* Ag<sub>4</sub>Sb [I4/m, no. 87]: DFT-r2SCAN unscreened plasma energy of the conduction electrons 5.39 eV, unscreened plasma energy (minimum over polarisation directions) 4.84 eV, first (lowest) plasmon energy 8.98 eV, negative of the ratio of the real to the imaginary part of the permittivity at 633 nm 0.42, total solar absorptance of an opaque surface 33 %, visible transmittance T<sub>vis</sub> at a film thickness of 10 nm 21 %
* AgAlTeSe [I212121], holes: HSE06 + SOC peak relaxation-time-normalized power factor at 300 K with S at least 100 μV K⁻¹ in absolute value 9.8 ×10¹⁰ W/(m K² s)
* Gd2Mo3O12 [Pba2]: DFT-HSE06 electronic dielectric constant 3.16, real part of the refractive index 1.78, optical anisotropy Δn 0.048, sub-bandgap reflectance 0.079, clamped-ion polarisability 29.1 Å³ per formula unit; vs measured: refractive index 1.8762 (orthorhombic, single crystal, at 457.9 nm, middle principal value)
* InGa5B2N8 [R3m]: HISS+SOC electron effective mass 0.45 m0
* Sr<sub>3</sub>Cu<sub>9</sub>Ga<sub>2</sub> [Immm, no. 71]: DFT-r2SCAN DOS at the Fermi level 0.39 per eV per atom
* Cs<sub>4</sub>VS<sub>4</sub> [P4<sub>2</sub>/nmc, no. 137]: r2SCAN+rVV10 average spin moment per V atom including induced moments 1 μ_B
* C<sub>10</sub>H<sub>12</sub>O<sub>8</sub> [P-1, no. 2], at 6 GPa: rVV10 volume per atom 7.7 Å^3/atom; vs measured: C10H12O8 (P-1) at ambient pressure: volume 9.93 Å³/atom (295 K, diffraction)
* olivine-type Tm<sub>2</sub>ZnS<sub>4</sub>: DFT-r2SCAN bulk modulus B 75 GPa
* Ca<sub>2</sub>ZnIn [P4/mmm, no. 123]: DFT-r2SCAN CIE L* 79, CIELAB red-green coordinate a* 4, CIELAB yellow-blue coordinate b* -2, colour coordinate C* (CIELAB) 4
* K2MgPu3O12 [P-1]: DFT-r2SCAN electron effective mass 7.00 m0
* GaAl<sub>3</sub>As<sub>3</sub>Sb [Cm, no. 8]: DFT-PBEsol formation energy -0.32 eV per atom
* lanthanum monoiodide (LaI) [P6<sub>3</sub>/mmc, no. 194]: r2SCAN+rVV10 atomisation energy per atom 4.13 eV per atom, density 6.73 g/cm^3
* yttrium thiophosphate (YPS<sub>4</sub>) [P-1, no. 2]: r2SCAN+rVV10 C<sub>24</sub> -0.9 GPa, C<sub>25</sub> 0.1 GPa, C<sub>26</sub> -3.5 GPa, C<sub>34</sub> 2.0 GPa, C<sub>35</sub> 0.1 GPa, C<sub>36</sub> 0.2 GPa
* C₁₅H₁₀AgN₅O₄ [P2₁, monoclinic]: r2SCAN+rVV10 pressure coefficient of the band gap dE_g/dP -88.2 meV/GPa, computed hydrostatic deformation potential of the gap (dE_g/dlnV) 1.41 eV, computed volume deformation potential of the minimum direct band gap 1.34 eV, B 16.0 GPa
* cubic MgAg(110)/cubic CaO(100) Schottky contact, fit 2: r2SCAN+rVV10 with HSE06 band edges (remark: this method failed a lab check: a barrier's change between two metals on one substrate) Φ<sub>Bn</sub> 1.95 eV, Φ<sub>Bp</sub> 3.37 eV
* hexagonal Sr(0001)/hexagonal SrCuAs(11-20) junction: r2SCAN+rVV10 minimum distance across the interface d<sub>min</sub> 3.16 angstrom, interface dipole barrier -0.493 eV